Computed values

Mn<sub>2</sub>Ca<sub>3</sub>SbO<sub>9</sub> in P-1, triclinic by r²SCAN+U → volume 11 Å³/atom
ZnMn2TiO6 in R3 by PET-OMat-S (machine-learned potential) → volume 11 Å³/atom
orthorhombic Bi<sub>2</sub>Se<sub>3</sub> by r²SCAN+D4 → volume 29 Å³/atom; vs expt.: volume = 28.11 Å³/atom (diffraction)
Ag<sub>2</sub>RuSc<sub>3</sub> in P4/mmm, tetragonal, [001] axis strained uniaxially by +1% by vdW-DF3-opt2 → volume 18 Å³/atom
HfBi2 in Pnma by r2SCAN → volume 27 Å³/atom
MoF<sub>3</sub> in Pm-3m, cubic by r²SCAN+U → volume 17 Å³/atom; vs expt.: volume = 14.81 Å³/atom (diffraction)
C<sub>10</sub>H<sub>7</sub>O<sub>5</sub>W in P-1, triclinic by r²SCAN+rVV10 → volume 10 Å³/atom; vs expt.: volume = 11.00 Å³/atom (293 K, diffraction)
HfP<sub>2</sub>Se<sub>6</sub> in P4<sub>2</sub>/m, tetragonal by r²SCAN+rVV10 → volume 27 Å³/atom
In<sub>3</sub>Ti in I4/mmm, tetragonal by LDA → volume 20 Å³/atom
HgRb<sub>2</sub>PoS in P2<sub>1</sub>/m, monoclinic by r²SCAN+rVV10 → volume 39 Å³/atom
KAcSnO4 in I4mm by r2SCAN → volume 15 Å³/atom
Bi<sub>3</sub>SbSeTe<sub>5</sub> in Pm, monoclinic, -0.5% (001) biaxial strain by r²SCAN+D3(BJ) → volume 33 Å³/atom
CuFe<sub>2</sub>Ba<sub>3</sub>O<sub>8</sub> in Pmmm, orthorhombic by r2SCAN → volume 13 Å³/atom
Pd3InC in Pm-3m by r2SCAN → volume 15 Å³/atom
Mo<sub>5</sub>Ta<sub>2</sub>Ti in I4/mmm, tetragonal, [110] axis strained uniaxially by -1.6% by PET-MAD-S 1.6 (machine-learned potential) → volume 16 Å³/atom
In3AlP4 in R3m by GFN1-xTB (tight binding) → volume 25 Å³/atom
InCs<sub>4</sub>Br<sub>5</sub> in I4, tetragonal by r²SCAN+rVV10 → volume 44 Å³/atom
ordered Ba<sub>0.5</sub>Sr<sub>0.5</sub>C<sub>2</sub> in Cm, monoclinic, 1/1 SL by rMS-RPBEl → volume 22 Å³/atom
ordered Hg<sub>0.8</sub>Cd<sub>0.2</sub>S in I-4m2, tetragonal by PBEsol → volume 25 Å³/atom
Tl<sub>2</sub>TeO<sub>6</sub> in P4<sub>2</sub>/mnm, tetragonal by PBEsol → volume 14 Å³/atom
GaCrCo<sub>2</sub>O<sub>6</sub> in R3, rhombohedral, -0.8% (0001) biaxial strain by PBEsol → volume 9 Å³/atom
Ga<sub>2</sub>GeTe in P-4m2, tetragonal by r²SCAN+rVV10 → volume 26 Å³/atom
CaPb(CO3)2 in P-1 by r2SCAN → volume 13 Å³/atom
antifluorite Li<sub>2</sub>O by r²SCAN+D3(BJ)-ATM → volume 8 Å³/atom; vs expt.: volume = 8.19 Å³/atom (diffraction)
ZrRuC in P-62m by r2SCAN → volume 13 Å³/atom
NbCa<sub>6</sub>O<sub>8</sub> in Fm-3m, cubic by r2SCAN → volume 14 Å³/atom
AgHf in P4/nmm, tetragonal by CHGNet 0.3.0 (machine-learned potential) → volume 20 Å³/atom
ordered CsSnP<sub>0.5</sub>Sb<sub>0.5</sub> in P3m1, trigonal by PBEsol → volume 36 Å³/atom
InLi<sub>4</sub>Br<sub>5</sub> in P3m1, trigonal by r²SCAN+rVV10 → volume 27 Å³/atom
FeB<sub>2</sub> in Pnma, orthorhombic by r2SCAN → volume 7 Å³/atom; vs expt.: FeB2 (P6/mmm): volume = 8.12 Å³/atom (diffraction)
Ni<sub>4</sub>Fe<sub>3</sub>W in I4/mmm, tetragonal, 2 GPa by SevenNet-l3i5 (machine-learned potential) → volume 12 Å³/atom
ordered Cs<sub>0.5</sub>K<sub>0.5</sub>GaBr<sub>4</sub> in R-3, rhombohedral by r²SCAN+rVV10 → volume 35 Å³/atom